Calculated properties

CsNpTe2 (P6_3/mmc, No. 194) was studied in r2SCAN+rVV10, where its computed E_gap equals 0.66 eV.
Cs4InLiSn3 (Cc, No. 9) was studied in HSE06, where its computed E_gap equals 1.12 eV.
Within HSE06, C2Fr2Pd (P-3m1, No. 164) is found to have a computed E_gap of 2.53 eV.
Within HSE06, Ag2TiInO4 (C2/m) (on the lattice of Ag2CrInO4) (remark: doubtful) is found to have a computed E_gap of 0.55 eV.
Within PBE0, CaO8V2Zr (I-4m2, No. 119) is found to have a computed E_gap of 4.83 eV.
Within HSE06+D3, an atomically thin sheet of PtS6Sn2 (C2/m, No. 12) (2-layer stack) is found to have a computed E_gap of 2.43 eV.
Within HSE06, Ca2F8MgSr (P2/m, No. 10) is found to have a computed E_gap of 8.86 eV.
Within HSE06, LaPdBi (F-43m) is found to have a computed E_gap of 0.48 eV. Experimentally, LaPdBi (F-43m) has a band gap of 0.05 eV (polycrystal, Arrhenius slope of high-temperature resistivity).
Fe2PtPd (P4/mmm) (+2.4% biaxial strain in the (001) plane) was studied in vdW-DF, where its computed E_gap equals 0.00 eV.
GaTi2Zn3 (Pmm2, No. 25) was studied in r2SCAN, where its computed E_gap equals 0.00 eV.
LiPt3 (Pm-3m, No. 221) was studied in GW (G0W0 from PBEsol), where its computed E_gap equals 0.00 eV.
F6GaNaZn (P-31c, No. 163) was studied in r2SCAN, where its computed E_gap equals 5.77 eV.
Re6S11Sr2 (R-3c, No. 167) was studied in HSE06, where its computed E_gap equals 2.12 eV.
Nb2CoSi3 (Cmmm) was studied in r2SCAN, where its computed E_gap equals 0.00 eV.
Within HSE06, CdGeLi2Se4 (I-4, No. 82) is found to have a computed E_gap of 2.80 eV. Experimentally, CdGeLi2Se4 (Pna21) has a band gap of 2.5 eV (powder, diffuse reflectance).
Within HSE06, InTe2Y (P2/m, No. 10) is found to have a computed E_gap of 1.07 eV.